DFT results

RbCuPdSe5 (P21/m); HSE06; calculated least direct gap 1.85 eV; calculated band gap with spin-orbit coupling 1.77 eV
Sn2Pt3SSe9 (Cm, #8); PET-OMat-S (machine-learned potential) (remark: doubtful: it includes the strain energy of another functional's geometry); formation energy -0.38 eV/atom
Ca3ZnMnO6 (R-3c, #167); r2SCAN+U; field gradient Vzz (Ca) -1.62 ×10²¹ V/m²; field gradient's asymmetry (Ca) 0.82; quadrupole coupling size (Ca) 1.60 MHz; highest NQR line (Ca) 0.318 MHz; field gradient Vzz (Zn) -4.20 ×10²¹ V/m²; field gradient's asymmetry (Zn) 0.00
Zr4Te3Se5 (Cm); rVV10; formation energy -1.13 eV/atom
Li3ReH6 (Cmc21, #36); r2SCAN shifted to the HSE06 gap; calculated onset above band gap 0.49 eV; onset of direct absorption at 10 per μm 3.16 eV; direct absorption at 589 nm 0.00 per μm; efficiency of an ideal solar cell 0.5 μm thick by direct absorption 4.8 %
Nb2AuZn (P21/m, #11); r²SCAN; mean Bader basin volume (Nb) 15.7 Å³; mean Bader basin volume (Au) 21.7 Å³; mean Bader basin volume (Zn) 13.7 Å³
Mg3ZrZn4 (P4/mmm); r²SCAN; permittivity at 633 nm (ε1) -4.9; permittivity at 633 nm (ε2) 23
interface between CoAl(110) and YF3(001); r2SCAN+rVV10 (remark: this method failed a lab check: a work of adhesion's change between two substrates); work of separation 0.69 J/m²; work of adhesion (at most twice the metal's surface energy) 0.69 J/m²; contact angle 138 degrees
Rb2TlBr5 (I4mm, #107); r2SCAN+rVV10 shifted to the HSE06 gap; calculated onset above band gap 0.26 eV; onset of direct absorption at 10 per μm 2.88 eV; direct absorption at 589 nm 0.00 per μm; efficiency of an ideal solar cell 0.5 μm thick by direct absorption 12.9 %
Sr2Pd4ZnSn3 (P-4m2, #115); r²SCAN; states at the Fermi level 0.48 per eV per atom
Hf2ZrS4Se2 (P3m1, #156), As incorporated on the Se sublattice (next to 3 Hf), 1 in 8; SOGGA (remark: doubtful: it includes the strain energy of another functional's geometry); substitution energy 2.11 eV
Ni2B (I4/mcm, #140), +2% biaxial strain in the (001) plane, other dimensions held; r²SCAN; density of states within about 0.2 eV of the Fermi level 0.630 states/eV per atom; energy relative to the unstrained cell 13.73 meV/atom; mean in-plane stress, positive in tension 12.14 GPa
Zn2Ti3O8 (C2/m, #12), holes in the valence band; HSE06+SOC; highest power factor over relaxation time (300 K) 19 ×10¹⁰ W/(m K² s); highest power factor over relaxation time (600 K) 31 ×10¹⁰ W/(m K² s); highest power factor over relaxation time (900 K) 35 ×10¹⁰ W/(m K² s)
Ti5Si4 (P41212, #92), elements: metals; r²SCAN; energy of the cheapest swap of two unlike atoms 3.69 eV
Ta5VPdAu (Pm, #6), 2 + 2 superlattice; r²SCAN; mean distance from Au to its 12 nearest neighbours 2.885 Å; mean distance from Pd to its 12 nearest neighbours 2.868 Å
YAgAuSi2 (I-4m2, #119); r²SCAN; electrons per atom (filled shells, Y 4d) 2.2; band centre from the Fermi level (filled shells, Y 4d) -2.90 eV; electrons per atom (filled shells, Ag 4d) 9.7; band centre from the Fermi level (filled shells, Ag 4d) -5.94 eV; electrons per atom (filled shells, Au 5d) 9.6; band centre from the Fermi level (filled shells, Au 5d) -5.84 eV
CdPbSn2S3Se (Pm); PBEsol; shear modulus (Hill average) 15.04 GPa; Young's modulus (Hill average) 40.12 GPa; Poisson's ratio (Hill average) 0.334; longitudinal speed of sound in a polycrystal 3.094 km/s; transverse speed of sound in a polycrystal 1.546 km/s; elastic Debye temperature 178.7 K
BaPt2Sb2 (C2/m, #12); r2SCAN+rVV10; mean interband ε2 from 800 to 2500 nm 22
inverse trirutile Mn2TeO6 (P42/mnm, #136); r2SCAN+U; energy above hull 0.0 meV/atom; density 5.61 g/cm³; formation energy with spin-orbit coupling -1.655 eV/atom; vs measured: density = 5.69 g/cm³ (trirutile, powder, 293 K, pycnometry)
K2Bi2US6 (C2/m, #12); r2SCAN+rVV10; formation energy -1.17 eV/atom
Cs3Cu5O4 (C2/m); r²SCAN; shear modulus 9 GPa; Young's modulus 24 GPa
(100) ScPd7As2 surface (I4/mmm, #139), 6.0 Å film; PBEsol; work function 4.46 eV
MgIn2Te4 (P-42m, #111); r2SCAN and r2SCAN+rVV10; electronic permittivity 7.68; ionic permittivity 2.89; refractive index 2.77; birefringence 0.048; reflectance below the gap 0.221; electronic polarisability 40.5 Å³ per formula unit
C22H12S4 (P-1); r2SCAN+rVV10; volume 10.7 Å³/atom; vs measured: volume = 10.92 Å³/atom (93 K, diffraction)